SrLaYBiSe6 (space group P21/c) / r²SCAN / magnetic moment per atom 0.00 μB per atom
EuCuScSeS2 (space group Cmcm) / r²SCAN / magnetic moment per atom 1.17 μB per atom
NaFe2I8 (space group C2/m) / r²SCAN+U+rVV10 / magnetic moment per atom 0.00 μB per atom
Cr3NiB6 (space group Amm2) / r²SCAN (remark: the magnetic order is undecided) / magnetic moment per atom 0.00 μB per atom
Co6Cu2FeNi (space group Amm2) / r²SCAN / magnetic moment per atom 1.41 μB per atom
MnGaAl (space group P42/mmc) / r²SCAN / magnetic moment per atom 0.00 μB per atom
Co2NiZnN (space group P4/mmm) / r²SCAN / magnetic moment per atom 0.61 μB per atom
Y2WO6 (space group P212121) / r²SCAN / magnetic moment per atom 0.00 μB per atom
UAsSe (space group P4/nmm) / r²SCAN / magnetic moment per atom 0.89 μB per atom; vs experimental value: saturation moment per atom = 0.43 μB (4.2 K, spontaneous moment from easy-axis magnetisation)
ZrTiNi2Ge4 (space group P4mm) / r²SCAN / magnetic moment per atom 0.15 μB per atom
Hf2CO (space group P4/mmm) / r²SCAN / magnetic moment per atom 0.00 μB per atom
PtNi5 (space group P-6m2) / WC / magnetic moment per atom 0.59 μB per atom
Co2ZnIn5 (space group P42/m) / r²SCAN / magnetic moment per atom 0.12 μB per atom
FeCoSn2 (space group P2/m) / r²SCAN / magnetic moment per atom 0.00 μB per atom
Zr5Co19P12 (space group P-62m) / r²SCAN / magnetic moment per atom 0.34 μB per atom
Ta6Fe7 (space group R-3m) / r²SCAN / magnetic moment per atom 0.00 μB per atom
Mg2ZnNpO6 (space group R3) / r²SCAN+U / magnetic moment per atom 0.10 μB per atom
C32H28N4NiO8 (space group P-1) / r²SCAN+rVV10 / magnetic moment per atom 0.03 μB per atom
Ti6Ga3C2 (space group P63/mcm) / r²SCAN / magnetic moment per atom 0.00 μB per atom
Cu3Mg(OH)6Cl2 (space group P-3m1) / r²SCAN+rVV10 / magnetic moment per atom 0.17 μB per atom
Hf3Ti5C4 (space group R3m) / r²SCAN / magnetic moment per atom 0.00 μB per atom
Sc6RhSb2 (space group P-62m) / r²SCAN / magnetic moment per atom 0.38 μB per atom
MgVP2O6N (space group C2) / r²SCAN+U (remark: the magnetic order is undecided) / magnetic moment per atom 0.18 μB per atom
Tc3CN (space group P63mc) / r²SCAN / magnetic moment per atom 0.00 μB per atom